DFT results

At the PET-OMat-S (machine-learned potential) level, ZnYLaCa [I4/mmm, #139] (remark: without LO-TO splitting) shows a highest zone-center phonon of 164 cm⁻¹.

At the rVV10 level, Nb2S [P4/nmm, #129] (+2% uniaxial strain along [110]) (remark: without LO-TO splitting) shows a highest zone-center phonon of 301 cm⁻¹.

At the PET-OMAD-S (machine-learned potential) level, RhTa [P4/mmm, #123] (on the lattice of TaPt) (remark: without LO-TO splitting) shows a highest zone-center phonon of 184 cm⁻¹.

At the MACE-MPA-0+D3(BJ) (machine-learned potential) level, Ge3Ga3Sb3SeS2 [P31m, #157] (+1% uniaxial strain along [11-20]) (remark: without LO-TO splitting) shows a highest zone-center phonon of 241 cm⁻¹.

At the SevenNet-l3i5 (machine-learned potential) level, AlScY2O6 [R-3, #148] (remark: without LO-TO splitting) shows a highest zone-center phonon of 688 cm⁻¹.

At the DFT-HSE06 level, Au2Al [Cmc21] (remark: doubtful: it relaxed to a cell whose proportions differ from the given one's by over 8%; without LO-TO splitting) shows a highest zone-center phonon of 264 cm⁻¹.

According to PET-OMAD-S (machine-learned potential), HfHgS2 [R-3m] (remark: without LO-TO splitting) has a highest zone-center phonon of 319 cm⁻¹.

At the DFT-HSE06 level, ZnHgCd2Se4 [Cm, #8] (-1.6% biaxial strain in the (001) plane) (remark: without LO-TO splitting) shows a highest zone-center phonon of 209 cm⁻¹.

At the DFT-r2SCAN level, CdMgO2 [Pmmn, #59] (remark: without LO-TO splitting) shows a highest zone-center phonon of 526 cm⁻¹.

At the DFT-PBEsol level, Lu6TeO12 [R-3, #148] (remark: without LO-TO splitting) shows a highest zone-center phonon of 685 cm⁻¹.

At the PET-OMat-S (machine-learned potential) level, Be4Hg2Se3Te3 [P3m1, #156] (remark: without LO-TO splitting) shows a highest zone-center phonon of 547 cm⁻¹.

At the DFT-r2SCAN level, ZnHgMg2Se4 [R3m, #160] (remark: without LO-TO splitting) shows a highest zone-center phonon of 320 cm⁻¹.

At the MACE-MPA-0 (machine-learned potential) level, NiIrYP2 [I-4m2, #119] (remark: without LO-TO splitting) shows a highest zone-center phonon of 340 cm⁻¹.

At the DFT-r2SCAN level, VMg2Y3S8 [R-3m, #166] (remark: without LO-TO splitting) shows a highest zone-center phonon of 366 cm⁻¹.

According to MACE-MPA-0 (machine-learned potential), InFe2Nb [Fm-3m, #225] (remark: without LO-TO splitting) has a highest zone-center phonon of 205 cm⁻¹.

At the r2SCAN+rVV10 level, PdBr2 [C2/c] (remark: without LO-TO splitting) shows a highest zone-center phonon of 264 cm⁻¹.

According to DFT-r2SCAN, AlPtRhTi [I-4m2, #119] (remark: without LO-TO splitting) has a highest zone-center phonon of 337 cm⁻¹.

At the DFT-HSE06 level, MnCo [Pmma] (at 2 GPa) (remark: without LO-TO splitting) shows a highest zone-center phonon of 329 cm⁻¹.

At the DFT-r2SCAN level, Mn2SnS4 [Cmmm] (remark: without LO-TO splitting) shows a highest zone-center phonon of 307 cm⁻¹.

According to DFT-PBEsol, AuCsSe3 [C2/c, #15] (remark: without LO-TO splitting) has a highest zone-center phonon of 236 cm⁻¹. In the lab, it shows a highest zone-centre phonon of 243 cm⁻¹ (powder, far-IR absorption).

At the DFT-r2SCAN level, CuCaGe2O6 [P21/c, #14] (remark: without LO-TO splitting) shows a highest zone-center phonon of 859 cm⁻¹.

According to rVV10, WZrS2Te2 [P3m1, #156] (at 2 GPa) (remark: without LO-TO splitting) has a highest zone-center phonon of 363 cm⁻¹.

At the r2SCAN+U level, MoVAlO6 [P42nm, #102] (remark: without LO-TO splitting) shows a highest zone-center phonon of 837 cm⁻¹.

At the DFT-r2SCAN level, RbCdTlCl6 [P312] (remark: without LO-TO splitting) shows a highest zone-center phonon of 247 cm⁻¹.

At the DFT-PBEsol level, AlIn3Sb2As2 [C2, #5] (at 0.5 GPa) (remark: without LO-TO splitting) shows a highest zone-center phonon of 335 cm⁻¹.

At the DFT-r2SCAN level, DyAg2In [Fm-3m] (remark: without LO-TO splitting) shows a highest zone-center phonon of 129 cm⁻¹.

At the DFT-PBEsol level, HgAu2SiS2Se2 [C2, #5] (on the lattice of Ag2HgSiS2Se2) (remark: without LO-TO splitting) shows a highest zone-center phonon of 464 cm⁻¹.

At the DFT-r2SCAN level, Ti2YLaO5S2 [P4/nmm, #129] (remark: without LO-TO splitting) shows a highest zone-center phonon of 1026 cm⁻¹.

According to DFT-PBEsol, Zn4CuPdLa2 [Amm2, #38] (remark: without LO-TO splitting) has a highest zone-center phonon of 180 cm⁻¹.

At the DFT-PBEsol level, In2LaRbCl6 [R3, #146] (remark: without LO-TO splitting) shows a highest zone-center phonon of 240 cm⁻¹.

According to DFT-PBEsol, AlIn4N5 [R3m, #160] (-4.5% uniaxial strain along [1-100]) (remark: without LO-TO splitting) has a highest zone-center phonon of 745 cm⁻¹.

According to r2SCAN+U, CoSiB2O6 [R-3, #148] (remark: without LO-TO splitting) has a highest zone-center phonon of 1263 cm⁻¹.